Calculated properties

crystal  space group  method  rate of change of the top mode's frequency with pressure [cm-1/GPa]  Grüneisen parameter of the highest-frequency mode  smallest Gruneisen parameter of phonon modes at 50 cm-1 and above  bulk modulus [GPa]  expt.
LaScS3  Pnma  r2SCAN  6.0  1.31  0.4  78  -
half-Heusler HfPdSn  F-43m  r2SCAN  2.7  1.92  1.92  135  -
ZnC2O4  P21/c  r2SCAN  2.5  0.06  -0.18  40  -
α-mercury(II) sulfide  -  r2SCAN+rVV10  -3.6  -0.26  -0.81  24  bulk modulus 19.4 GPa (cinnabar, powder, compressibility data)
CoPt3  Pm-3m  r2SCAN  2.1  2.56  2.5  243  -
iron digermanide  I4/mcm  r2SCAN  4.7  1.83  1.02  116  -
Rb2LiGaF6  R-3m  r2SCAN  6.4  0.56  0.28  47  -
Ag2CdSnSe3S  Cm  r2SCAN+rVV10  7.9  1.33  -1.1  54  -
2H-molybdenum sulfoselenide  -  r2SCAN+rVV10  2.9  0.27  0.18  41  -
Fe5B2P  I4/mcm  r2SCAN  1.9  0.57  0.48  205  -
V5S8  C2/m  r2SCAN  3.4  0.54  0.35  69  -
SrAu2  Imma  r2SCAN  4.4  1.70  1.0  53  -
L21-Ni2TiAl  -  r2SCAN  3.1  1.69  1.69  181  -
SrZnCoF6  P-31c  r2SCAN+U  8.0  1.29  -4.7  74  -
Sr2(CN2)Cl2  C2/m  r2SCAN  9.6  0.21  -0.01  45  -
Ta3Sb  Pm-3n  r2SCAN  2.3  2.15  1.6  199  -
2H-moly disulfide  -  r2SCAN+rVV10  3.2  0.27  0.15  40  bulk modulus 53.4 GPa
Cu6SnWS8  F-43m  r2SCAN  -0.3  -0.04  -1.5  63  -
full-Heusler ScPd2Sn  -  r2SCAN  3.2  2.15  2.15  137  -
MnFe7  I4/mmm  r2SCAN  2.5  1.44  1.3  165  -
Ti3Zn3O  Fd-3m  r2SCAN  6.6  1.96  1.01  148  -
La7Pd3  P6_3mc  r2SCAN  2.9  1.00  -0.3  43  -
pyrochlore Lu2V2O7  Fd-3m  r2SCAN+U  4.8  1.36  -0.05  219  -
Ni5Al3  Cmmm  r2SCAN  3.5  1.62  1.2  188  -
La2BiN  P4/nmm  r2SCAN+rVV10  5.1  0.67  -2.4  63  -
Ti2Ni-type Mg2Pd  -  r2SCAN  7.8  1.90  0.7  75  -
neodymium hydride oxide  P4/nmm  r2SCAN  10.1  1.05  0.75  113  -
LaRhSi  P2_13  r2SCAN  5.2  1.43  -0.2  106  -
Ti3B2  P4/mbm  r2SCAN  3.9  0.95  0.47  177  -
La6Mg22Al  Fm-3m  r2SCAN  10.3  1.32  0.3  39  -
ZrTi3N4  Pm-3m  r2SCAN  3.9  1.73  1.24  280  -
LaPd2Ga2  P4/nmm  r2SCAN  4.8  2.47  1.3  107  -